First-principles data

| formula | space group | system | theory | remark | result | observed |
|---|---|---|---|---|---|---|
| Sr<sub>2</sub>ZnN<sub>2</sub> | #139 | +2.25% biaxial strain in the (001) plane | GGA-PBEsol | doubtful | hole effective mass (harmonic mean over directions) 0.777 m_e | - |
| C | Fd-3m | -1% biaxial strain in the (001) plane | GGA-PBEsol | - | strain energy per atom 4.341 meV per atom; mean in-plane stress (negative in compression) -12.17 GPa | - |
| HfGeSi<sub>4</sub>N<sub>8</sub> | #6 | neutral Si-site vacancy (site 2 of 4), 42-atom cell | GGA-PBEsol | doubtful: the moment doesn't fit the electron count, so bands are partly filled on this k-mesh | total magnetic moment per cell 3.889 μB; highest spin moment of any atom 0.729 μB | - |
| BAs containing 10^19.2 Be atoms/cm³, grown at 900 °C and anion richness 0.8 (0 = anion-poor, 1 = anion-rich) | - | - | r²SCAN | - | log10 p (cm^-3) 19.20; acceptor level E<sub>A</sub> 0.0464 eV; log10 concentration at the solubility limit (at./cm³) 19.52; supersaturation (μ − μ<sub>sat</sub>) -0.154 eV | - |
| Pb4B5P5O24 | R3 | - | r²SCAN | - | theoretical E<sub>g</sub> (direct) 3.86 eV | - |
| Ba<sub>2</sub>H<sub>3</sub>Cl | #164 | - | r²SCAN | - | cell volume per atom 20.6 Å^3/atom | - |
| Cs<sub>3</sub>TlCl<sub>4</sub> | #221 | - | r²SCAN | - | cell volume per atom 40.6 Å^3/atom | - |
| CsCuCrSe<sub>3</sub> | #63 | - | r²SCAN | - | cell volume per atom 25.3 Å^3/atom | - |
| Sc<sub>5</sub>NiSi<sub>2</sub> | #46 | - | r²SCAN | - | density ρ 3.67 g/cc; formation energy with respect to competing phases 26 meV per atom; atomization energy per atom 4.90 eV per atom; total density of states (TDOS) at E<sub>F</sub> 0.63 per eV per atom | - |
| Sr<sub>4</sub>H<sub>4</sub>I<sub>3</sub>Br | #99 | - | r²SCAN+rVV10 | - | pressure derivative of the average refractive index (dn/dP) 40.86 10⁻³ per GPa; maximum stress-optic coefficient 24.55 per TPa | - |
| Li<sub>4</sub>PdO<sub>4</sub> | #12 | - | r²SCAN | - | total magnetic moment per atom 0.00 μB/atom | - |
| ordered Ta<sub>0.75</sub>Nb<sub>0.25</sub>P | #5 | - | PET-OMAD-S (machine-learned potential) | - | Hill-averaged shear modulus G<sub>H</sub> 105.2 GPa; polycrystalline Young's modulus (Hill) 267.6 GPa; maximum phonon frequency at Γ (simulation cell) 401.6 cm-1; formation energy referenced to the I41md phases of NbP and TaP -1.883 meV per atom; ν<sub>VRH</sub> 0.272; polycrystalline P-wave velocity 5.742 km s⁻¹ | - |
| InBi | - | (100) film, about 10 Å thick, with P for the outermost Bi | GGA-PBEsol | - | theoretical energy gap 0.00 eV | - |
| K2SrCu | R-3m | - | GGA-PBEsol | - | ΔH<sub>f</sub> -0.02 eV per atom | - |
| TlHBr<sub>2</sub> | #140 | - | r²SCAN+rVV10 | - | ΔH<sub>f</sub> -0.62 eV per atom | - |
| Ta<sub>2</sub>RuCu | #139 | - | r²SCAN | - | cell volume per atom 15.2 Å^3/atom | - |
| Ra<sub>2</sub>TiO<sub>4</sub> | #12 | - | HSE06 | - | theoretical E<sub>g</sub> (direct) 5.08 eV | - |
| FeV2Se4 | I-4m2 | - | r²SCAN+rVV10 | - | cell volume per atom 20.8 Å^3/atom | - |
| γ-GaSe | R3m | +3% biaxial strain in the (0001) plane, other dimensions held | PBE+D3(BJ) | - | strain energy per atom 14.16 meV per atom; mean in-plane stress (negative in compression) 3.051 GPa | - |
| Ti<sub>5</sub>ZnBi<sub>3</sub> | #193 | - | r²SCAN+rVV10 | - | ΔH<sub>f</sub> -0.28 eV per atom | - |
| L12 Pt<sub>3</sub>In | #221 | - | vdW-DF-C09 | - | cell volume per atom 16.1 Å^3/atom | volume = 15.86 Å³/atom (diffraction) |
| MgGeN<sub>2</sub> | #156 | -1.5% uniaxial strain along [0001] | GW (G0W0@PBE) | - | theoretical energy gap 1.34 eV | MgGeN2 (Pna21): band gap = 4.28 eV (film, optical transmittance) |
| zinc-blende GaAs | - | - | GGA-PBEsol | - | Tr(κ<sub>L</sub>)/3 at 300 K 36.25 W/mK; average lattice thermal conductivity of the isotopically pure crystal at 300 K 36.99 W/mK | thermal conductivity = 46 W/(m K) (typical value) |
| CuSnO<sub>2</sub> | #99 | two-dimensional structure, 1 layer | GGA-PBEsol | - | theoretical energy gap 0.00 eV | - |
| BaHfSe<sub>3</sub> | #62 | gap: G0W0, wavelength: 589, thickness: 500 | r²SCAN+rVV10 with independent particles and G0W0's gap, at long wavelengths | - | static refractive index in the independent-particle approximation 2.68; static birefringence Δn (IPA) 0.166 | - |
| cubic CsPbCl3 | Pm-3m | - | HSE06 | - | theoretical E<sub>g</sub> (direct) 2.65 eV | - |
| Cs2YbI4 | I4/mmm | - | r²SCAN+rVV10 | - | cell volume per atom 49.5 Å^3/atom | - |
| α-Li<sub>2</sub>O | - | +0.75% shear strain between [001] and [110] | rigid-ion Morse (force field) | - | strain energy per atom 0.097 meV per atom; shear component of the stress tensor 0.505 GPa | - |
| CsCoCl4 | P4/mmm | - | r²SCAN+U+rVV10 | - | site magnetic moment (max.) 2.29 μB; magnetisation μ<sub>0M</sub> 0.14 T; magnitude of the spin polarization at the Fermi level 69 %; FM stabilisation energy against the most favourable competing order 23 meV per magnetic atom | - |
| Mg3Au | P-3c1 | - | r²SCAN | - | total magnetic moment per atom 0.00 μB/atom | - |
| 1T-Ta<sub>2</sub>CS<sub>2</sub> | - | - | r²SCAN | - | total magnetic moment per atom 0.00 μB/atom | - |
| Sr<sub>2</sub>ScTaN<sub>4</sub> | #10 | - | HSE06 | - | theoretical E<sub>g</sub> (direct) 0.63 eV; density ρ 6.97 g/cc; formation energy with respect to competing phases 180 meV per atom | - |